DFT-r2SCAN predicts that RhSmSr₃O₆ (#167) has a volume of 14.5 Å³ per atom.

DFT-PBEsol gives NaBrF₂ (#194) a calculated band gap of 1.55 eV.

DFT-r2SCAN predicts that Zn₅Pd₄Ti (#123) (remark: elastically unstable) has a density of 9.33 g/cm³.

DFT-r2SCAN gives Ir₃Cr(111) (#221) (top layer Ir3Cr, then Ir3Cr) a moment within spheres of topmost atoms (Ir) of 0.40 μB and a moment within spheres of topmost atoms (Cr) of 2.97 μB.

DFT-r2SCAN predicts that Mg₄P₆ON₁₂ (#217) (at 300 K) has an isotopically pure lattice thermal conductivity of 40 W/(m K), an isochoric heat capacity of 2.06 MJ/(m³ K), a heat capacity weighted anharmonic linewidth percent of frequency of 0.48 and a cubic forces at classical thermal displacements percent of harmonic of 10.

DFT-r2SCAN predicts that Ta₇LuO₁₉ (#188) has a mean longitudinal polar phonon of 80 meV.

SG4 predicts that Ga₅ZnRu₄ (#123) has a volume of 13.6 Å³ per atom.

In experiments on ZrAs (P63/mmc), the volume is 20.16 Å³/atom (diffraction). DFT-PBEsol gives ZrAs (#160) a volume of 19.9 Å³ per atom.